compound; symmetry; case; lab value; method; result
SrAlSi; No. 187; -; SrAlSi (phase not stated): Sommerfeld coefficient 5.4 mJ/(mol K²); PBEsol with the coupling to phonons; electronic heat capacity coefficient γel 5.34 mJ/(mol K²)
Tb2Re2C3; C2/m; -; -; PET-OMat, quasi-harmonic to first order, at constant pressure, on a structure that the potential relaxed and DFT didn't; Cp at room temperature (MLIP) 139.3 J/(mol K)
Zr5Ga3H; No. 193; -; -; a learned potential, quasi-harmonic to first order, at constant pressure, on a structure that the potential relaxed and DFT didn't; Cp at room temperature (MLIP) 208.8 J/(mol K)
LiMg; No. 187; -; -; PET-OMAD-S (machine-learned potential); "minimum optical phonon frequency ω_min at the Γ point (imaginary modes negative) 154.2 cm⁻¹; directionally averaged linear coefficient of thermal expansion (CTE) at room temperature 27.35 ×10⁻⁶ K⁻¹; linear thermal expansivity normal to the c-axis at room temperature 23.54 ×10⁻⁶ K⁻¹; c-axis coefficient of thermal expansion (CTE) at room temperature 34.96 ×10⁻⁶ K⁻¹; overall Grueneisen parameter (T = 300 K) 1.083; heat capacity at room temperature under constant pressure 46.86 J/(mol K)"
barium zirconium borate (BaZr(BO3)2); No. 148; -; -; PBEsol, quasi-harmonic to first order, at constant pressure; isobaric heat capacity Cp at room temperature (PBEsol) 167 J/(mol K)
MgCu4P2; No. 136; -; -; PBEsol, quasi-harmonic to first order, at constant pressure, with the electrons' part, if any; isobaric heat capacity Cp at room temperature (PBEsol) 167.3 J/(mol K)
HoTa4C5; I4/m; -; -; PBEsol, quasi-harmonic to first order, at constant pressure; isobaric heat capacity Cp at room temperature (PBEsol) 193 J/(mol K)
half-Heusler LuPtSb; No. 216; -; -; PBEsol; "directionally averaged linear coefficient of thermal expansion (CTE) at room temperature 9.205 ×10⁻⁶ K⁻¹; overall Grueneisen parameter (T = 300 K) 1.785; heat capacity at room temperature under constant pressure 73.68 J/(mol K); entropy S at T = 298.15 K 120.66 J/(mol K)"
Li2PdSi; No. 216; element: Si; -; a learned potential, harmonic, at constant volume, on a structure that the potential relaxed and DFT didn't; harmonic heat capacity at 298 K by a learned potential 84.0 J/(mol K)
rock salt lithium iodide (LiI); -; -; linear thermal expansion coefficient 59.3 10⁻⁶/K (298 K), Grüneisen parameter 2.22 (298.15 K, thermodynamic), heat capacity 51.04 J/(mol K) (298 K), standard entropy 87 J/(mol K) (298 K); PET-OMAD-S (machine-learned potential); "directionally averaged linear coefficient of thermal expansion (CTE) at room temperature 36.95 ×10⁻⁶ K⁻¹; overall Grueneisen parameter (T = 300 K) 1.563; heat capacity at room temperature under constant pressure 50.28 J/(mol K); entropy S at T = 298.15 K 83.60 J/(mol K)"
La3HfSb5; No. 193; -; -; PBEsol, harmonic; "upper bound over lower bound of the lowest phononic bandgap from DFT-PBEsol (taken as 1 without a gap) 1; phonon zero-point energy (ZPE) with the PBEsol functional 20.2 meV per atom; PBEsol vibrational entropy S_vib at 298 K 385.2 J/(mol K)"
Li2AgBr3; P-3m1; -; -; PBEsol, quasi-harmonic to first order, at constant pressure, with the electrons' part, if any; isobaric heat capacity Cp at room temperature (PBEsol) 156.0 J/(mol K)
HgOH2Cl2; No. 4; -; -; a learned potential, harmonic, on a structure that the potential relaxed and DFT didn't; "upper-to-lower edge frequency ratio of the lowest phonon band gap (machine-learning potential, 1 if no gap) 1.11; zero-point vibrational energy (ZPVE) from a machine-learning interatomic potential 128.1 meV per atom; vibrational entropy at 298 K from a machine-learning potential 183.0 J/(mol K)"
antiperovskite Sc3SnC; -; -; -; PBEsol; "directionally averaged linear coefficient of thermal expansion (CTE) at room temperature 8.193 ×10⁻⁶ K⁻¹; overall Grueneisen parameter (T = 300 K) 1.337; heat capacity at room temperature under constant pressure 110.25 J/(mol K); entropy S at T = 298.15 K 128.45 J/(mol K)"
hcp Sc; P63/mmc; -; linear thermal expansion coefficient 10 10⁻⁶/K, Grüneisen parameter 1.17 (hcp, lattice part, thermal expansion and heat capacity), heat capacity 25.52 J/(mol K) (α, 298 K), standard entropy 34.6 J/(mol K) (298.15 K, evaluated compilation); PET-OMAD-S (machine-learned potential); "minimum optical phonon frequency ω_min at the Γ point (imaginary modes negative) 135.3 cm⁻¹; directionally averaged linear coefficient of thermal expansion (CTE) at room temperature 9.018 ×10⁻⁶ K⁻¹; overall Grueneisen parameter (T = 300 K) 0.781; heat capacity at room temperature under constant pressure 24.00 J/(mol K); entropy S at T = 298.15 K 34.72 J/(mol K)"
ordered ZrTiSb0.5As0.5; No. 107; -; -; PBEsol, harmonic, at constant volume; PBEsol harmonic phonon heat capacity CV at 298 K 69.3 J/(mol K)
HfPtSi; Pnma; -; -; PBEsol; "minimum optical phonon frequency ω_min at the Γ point (imaginary modes negative) 77.17 cm⁻¹; directionally averaged linear coefficient of thermal expansion (CTE) at room temperature 7.612 ×10⁻⁶ K⁻¹; overall Grueneisen parameter (T = 300 K) 2.002; heat capacity at room temperature under constant pressure 68.94 J/(mol K); entropy S at T = 298.15 K 94.20 J/(mol K)"
ordered CdTe0.75S0.25; No. 8; -; -; PET-OMAD-S (machine-learned potential); "directionally averaged linear coefficient of thermal expansion (CTE) at room temperature 4.439 ×10⁻⁶ K⁻¹; overall Grueneisen parameter (T = 300 K) 0.457; heat capacity at room temperature under constant pressure 48.34 J/(mol K); entropy S at T = 298.15 K 91.06 J/(mol K)"
La3Lu; No. 221; -; -; PBEsol, quasi-harmonic to first order, at constant pressure, with the electrons' part, if any; isobaric heat capacity Cp at room temperature (PBEsol) 103.2 J/(mol K)
antifluorite rubidium telluride (Rb2Te); -; -; -; PBEsol; "minimum optical phonon frequency ω_min at the Γ point (imaginary modes negative) 71.75 cm⁻¹; directionally averaged linear coefficient of thermal expansion (CTE) at room temperature 28.09 ×10⁻⁶ K⁻¹; overall Grueneisen parameter (T = 300 K) 1.313; heat capacity at room temperature under constant pressure 76.65 J/(mol K); entropy S at T = 298.15 K 167.01 J/(mol K)"
orthorhombic CaVO3; -; double counting: following, kelvin: 600; CaVO3 (Pnma): Sommerfeld coefficient 9.25 mJ/(mol K²) (below 20 K, by heat-pulse calorimetry, on a polycrystal); PBEsol+DMFT at 600 K, paramagnetic; "paramagnetic DMFT band gap 0.0 eV; correlation-induced mass enhancement calculated with DMFT 1.7; Sommerfeld coefficient γ per formula unit from DMFT 9.9 mJ/(mol K²); DMFT long-time local moment along one axis in the paramagnetic state, maximum over sites 0.5 μB; highest DMFT-calculated instantaneous local moment along the quantization axis 1.57 μB"
SrSb; No. 187; -; -; r2SCAN, harmonic, at constant volume; r²SCAN-calculated harmonic lattice heat capacity Cv at 298 K 48.8 J/(mol K)
InB3P4; No. 121; -; -; PBEsol; "minimum optical phonon frequency ω_min at the Γ point (imaginary modes negative) 143.2 cm⁻¹; directionally averaged linear coefficient of thermal expansion (CTE) at room temperature 3.779 ×10⁻⁶ K⁻¹; overall Grueneisen parameter (T = 300 K) 0.703; heat capacity at room temperature under constant pressure 143.12 J/(mol K); entropy S at T = 298.15 K 128.96 J/(mol K)"
defect chalcopyrite HgIn2Te4; No. 82; -; -; PBEsol; "minimum optical phonon frequency ω_min at the Γ point (imaginary modes negative) 38.62 cm⁻¹; directionally averaged linear coefficient of thermal expansion (CTE) at room temperature 9.660 ×10⁻⁶ K⁻¹; overall Grueneisen parameter (T = 300 K) 0.649; heat capacity at room temperature under constant pressure 171.57 J/(mol K); entropy S at T = 298.15 K 341.39 J/(mol K)"